First-principles data

EuNiP (P-6m2) by r2SCAN meta-GGA => maximum local magnetic moment 6.68 μ_B, saturation magnetisation μ_0M_s 1.39 T, absolute spin polarisation at the Fermi level 69 %, min(E_non-FM) − E_FM 18 meV per magnetic atom
LaRuRhP₂ (P4/nmm, #129) by r2SCAN meta-GGA (remark: the magnetic order is undecided) => maximum local magnetic moment 0.20 μ_B, saturation magnetisation μ_0M_s 0.04 T, absolute spin polarisation at the Fermi level 21 %, min(E_non-FM) − E_FM 0.0 meV per magnetic atom
AgTi₂S₄ (Fd-3m, #227) by r2SCAN meta-GGA => maximum local magnetic moment 0.39 μ_B, saturation magnetisation μ_0M_s 0.08 T, absolute spin polarisation at the Fermi level 71 %, min(E_non-FM) − E_FM 13 meV per magnetic atom
NiMn₂F₆ (P-31m, #162) by GGA-PBE => maximum local magnetic moment 4.13 μ_B, saturation magnetisation μ_0M_s 0.83 T, min(E_non-FM) − E_FM -110 meV per magnetic atom
KCo₂O₃ (P2₁, #4) by r2SCAN+U => maximum local magnetic moment 2.71 μ_B, saturation magnetisation μ_0M_s 0.00 T, min(E_non-FM) − E_FM -142.5 meV per magnetic atom
BaMn₂As₂ (I4/mmm, #139) by r2SCAN+rVV10 => maximum local magnetic moment 3.90 μ_B, saturation magnetisation μ_0M_s 0.00 T, min(E_non-FM) − E_FM -451 meV per magnetic atom [experimental value: ordered moment 3.9 μB (ThCr2Si2 type, for Mn)]
PdReCl₆ (R-3, #148) by r2SCAN+rVV10 => maximum local magnetic moment 1.54 μ_B, saturation magnetisation μ_0M_s 0.07 T
KMnAs (P4/nmm, #129) by r2SCAN meta-GGA => maximum local magnetic moment 4.09 μ_B, saturation magnetisation μ_0M_s 0.00 T, min(E_non-FM) − E_FM -369 meV per magnetic atom [experimental value: ordered moment 4.03 μB (for Mn, at 14 K, by neutron diffraction)]
FeBr₂ (Pnnm, #58) by r2SCAN+U+rVV10 => maximum local magnetic moment 3.62 μ_B, saturation magnetisation μ_0M_s 0.00 T, min(E_non-FM) − E_FM -35.5 meV per magnetic atom [experimental value: FeBr2 (P-3m1): ordered moment 4.2 μB (for Fe, 4.2 K), saturation moment per atom 1.416 μB (in a saturating field, 4.2 K, magnetization above the metamagnetic transition at 3.15 T)]
Cs₄Fe₂S₅ (P-1, #2) by r2SCAN+rVV10 => maximum local magnetic moment 3.38 μ_B, saturation magnetisation μ_0M_s 0.00 T, min(E_non-FM) − E_FM -359 meV per magnetic atom
Sr₂Fe₂O₅ (Pnma, #62) by r2SCAN+U => maximum local magnetic moment 3.90 μ_B, saturation magnetisation μ_0M_s 0.00 T, min(E_non-FM) − E_FM -239 meV per magnetic atom [experimental value: ordered moment 4.5 μB (for Fe, 77 K)]
Mn3Pd (Pm-3m) by GGA-PBE => maximum local magnetic moment 3.32 μ_B, saturation magnetisation μ_0M_s 0.61 T, absolute spin polarisation at the Fermi level 80 %, min(E_non-FM) − E_FM -301 meV per magnetic atom
MgMn₅As₄ (Aea2, #41) by r2SCAN meta-GGA => maximum local magnetic moment 4.19 μ_B, saturation magnetisation μ_0M_s 0.00 T, min(E_non-FM) − E_FM -398 meV per magnetic atom
Ni₂BeZn (Fm-3m, #225) by r2SCAN meta-GGA => maximum local magnetic moment 0.18 μ_B, saturation magnetisation μ_0M_s 0.09 T, absolute spin polarisation at the Fermi level 25 %, min(E_non-FM) − E_FM 4 meV per magnetic atom
CsMnCrS₂ (Cccm, #66) by r2SCAN meta-GGA => maximum local magnetic moment 3.87 μ_B, saturation magnetisation μ_0M_s 0.00 T
VOBr (Pmmn, #59) by r2SCAN+rVV10 => maximum local magnetic moment 1.49 μ_B, saturation magnetisation μ_0M_s 0.00 T, min(E_non-FM) − E_FM -14 meV per magnetic atom